Simulation summary

LaMg3Bi3 (R-3)
functional: r2SCAN and r2SCAN+rVV10
high-frequency relative permittivity: 12.7
ionic dielectric constant: 7.43
refractive index: 3.56
birefringence: 0.216
normal-incidence reflectivity from ε∞: 0.316
αel: 42.8 Å³ per formula unit

CaPdGaGe2 (I-4m2)
functional: DFT-r2SCAN
bare Drude plasma energy: 4.50 eV
smallest principal value of unscreened ħω_p: 4.00 eV
lowest plasmon energy: 14.52 eV
solar-weighted absorptance of an optically thick sample: 45 %
VLT (10 nm film): 25 %
hyperbolic bandwidth: 0.00 eV

Fm-3m NaBr(100) grown on P3121 BaZnO2(01-12)
functional: r2SCAN+rVV10
work of separation per unit area: 0.645 J/m^2
minimum atom–atom distance between film and substrate: 2.17 Å
interface dipole Δ: -0.164 eV

heterosite ferric phosphate
functional: r2SCAN+U
critical temperature for antiferromagnetic order: 96 K
mean-field critical temperature: 173 K
paramagnetic Curie temperature θp: -277 K
magnon bandwidth: 20 meV
maximum spin wave speed c_max: 7.1 km/s
slowest magnon speed: 3.4 km/s
experiment: Néel temperature 125 K (by neutron diffraction, on a powder); FePO4 (trigonal, P3121): Curie-Weiss temperature -60 K

Co(VO)2(PO4)2·4H2O (P-1), at 300 K
functional: r2SCAN+U
κL at 100 nm grain size: 2.9 W/mK
volumetric specific heat at constant volume: 2.41 MJ/(m³ K)

SrHo2S4 (Pnma)
functional: DFT-r2SCAN
remark: without LO-TO splitting
top zone-centre optical mode: 349 1/cm

Li4UO5 (I4/m)
functional: DFT-r2SCAN
me* along c: 49 m₀

Ti5Ru4Au (P4/mmm)
functional: DFT-r2SCAN
shear modulus: 89.8 GPa
Young's modulus (Y): 235 GPa
Poisson's ratio ν: 0.31
crystal density: 9.33 g/cc
bulk modulus (K): 206 GPa
A^U: 0.25

InGaAl4P6 (P3m1), ε_biax = -1% in the (0001) plane
functional: DFT-r2SCAN
lowest q = 0 optical phonon frequency ν_opt (minus sign if imaginary): 48.09 1/cm
average high-frequency dielectric constant: 7.955
directionally averaged long-wavelength refractive index: 2.821

MgZrIrAl (F-43m)
functional: PET-OMAD-S (machine-learned potential)
vL (polycrystal): 4.893 km/s
transverse acoustic velocity vT in polycrystalline form: 2.369 km/s
Debye temperature (elastic): 311.7 K

TaAu5 (P4/mmm), uniaxial [100] strain of +1.5%
functional: DFT (LDA)
calculated bandgap energy: 0.00 eV

K2BaMnBr6 (P-3m1)
functional: DFT-PBEsol
E_f: -1.65 eV atom⁻¹

La5Ni2Al3 (Cmcm), (100) slab, outermost layer La, subsurface Al
functional: DFT-r2SCAN
half the trace of the surface stress tensor (tensile positive): 0.6 N/m

C9H18Cu2N7 (P-1)
functional: r2SCAN+rVV10
energy above the convex hull: 182 meV atom⁻¹
E_coh per atom: 4.32 eV atom⁻¹
crystal density: 1.78 g/cc

Te in place of N at the interface of Pt(311) on GaN(10-10), 0.67×10¹⁴ per cm²
functional: DFT-r2SCAN
remark: an idealized interface; this method failed its lab check on Si and Ge
n-SBH shift relative to the undoped interface: -0.12 eV

ZnTa2O6 (Pbcn), Zn on Ta's site, site 4c at 0 0.78 0.25
functional: r2SCAN with HSE06 band edges
remark: further charges may be stable
(2-/3-) triple acceptor level above the valence band: 0.99 eV
(2-/3-) triple acceptor level below the conduction band: 3.66 eV

SrPd2As2 (P4/mmm)
functional: DFT-HSE06
calculated bandgap energy: 0.00 eV
experiment: SrPd2As2 (I4/mmm): band gap 0 eV (a metal, no gap)

Li2W2O7 (P-1), interstitial Li, in the growth that favours it most
functional: r2SCAN with HSE06 band edges
defect formation energy at the valence band maximum (q = +1): -2.97 eV
defect formation energy at the valence band maximum (q = 0): 1.12 eV

ZnAl2Se3S (P1), electrons as charge carriers
functional: r2SCAN + spin-orbit coupling
peak thermoelectric power factor per relaxation time at 300 K for a thermopower magnitude of 100 μV/K or more: 2.1 ×10¹⁰ W/(m K² s)
peak thermoelectric power factor per relaxation time at 600 K for a thermopower magnitude of 100 μV/K or more: 24 ×10¹⁰ W/(m K² s)

Amm2 La4O4Se3(110) on F-43m CdTe(110)
functional: r2SCAN+rVV10
work of separation per unit area: 0.707 J/m^2
minimum atom–atom distance between film and substrate: 2.17 Å
interface dipole Δ: -0.985 eV

marcasite iron(II) disulfide
functional: DFT-HSE06
calculated minimum direct band gap: 3.059 eV

Y3ScRh8 (R3m)
functional: DFT-r2SCAN
lightness (L*): 85
CIE a*: 5
CIE b*: -2
chroma (C*ab): 5

AgPd2F6 (C2/m)
functional: DFT-r2SCAN
electron mass in a direction 14° away from the perpendicular to the b–c plane: 0.65 m₀
effective mass of electrons along the crystallographic b axis: 1.2 m₀
effective electron mass at 14° to the c direction: 5.8 m₀

Mg2BiAsO6 (Cmcm)
functional: r2SCAN+D3(BJ)
average high-frequency dielectric constant: 3.436
directionally averaged long-wavelength refractive index: 1.853

HfZrGe2O8 (I-4m2), electrons as charge carriers
functional: HSE06 + spin-orbit coupling
(PF/τ)_max (300 K): 4.7 ×10¹⁰ W/(m K² s)
(PF/τ)_max (600 K): 13 ×10¹⁰ W/(m K² s)
(PF/τ)_max (900 K): 23 ×10¹⁰ W/(m K² s)

PuNi4 (C2/m)
functional: DFT-r2SCAN
largest local moment: 4.55 μ_B
magnetisation μ0M: 0.63 T
absolute spin polarisation at the Fermi level: 67 %

NaLi3Np2Se6 (C2/m)
functional: DFT-r2SCAN
splitting between the top valence band and the next same-spin band: 0.00 eV

Li14P2O3N6 (P-3), temperature: 600 K
functional: DFT-r2SCAN
cubic-to-harmonic force ratio in percent at classical thermal displacements: 23
four-phonon percentage of the total scattering rate of heat-carrying phonons: 9
percentage contribution of tunneling to thermal conductivity: 32

cubic zirconium dioxide
functional: r2SCAN+D3(BJ)
E − E(Pnma): -21.64 meV atom⁻¹

Ba2YMn3O8 (P4/mmm)
functional: r2SCAN+U
remark: metallic, and in good metals electrons carry most of the heat
bulk/shear modulus ratio: 1.74
P-wave velocity VP: 6.43 km/s
transverse speed of sound: 3.66 km/s
Debye velocity: 4.07 km/s
ΘD: 519 K
theoretical minimum κL: 1.4 W/mK

KTb2CuS4 (Cmcm)
functional: DFT-HSE06
high-frequency relative permittivity: 5.45
refractive index: 2.33
birefringence: 0.180
normal-incidence reflectivity from ε∞: 0.160
αel: 26.1 Å³ per formula unit

TiVMo14 (Cmmm)
functional: DFT-r2SCAN
ε″ (interband, 0.5 eV): 53
ε″ (interband, 0.75 eV): 34
ε″ (interband, 1 eV): 36
ε″ (interband, 1.25 eV): 37
ε″ (interband, 1.5 eV): 34
ε″ (interband, 2 eV): 29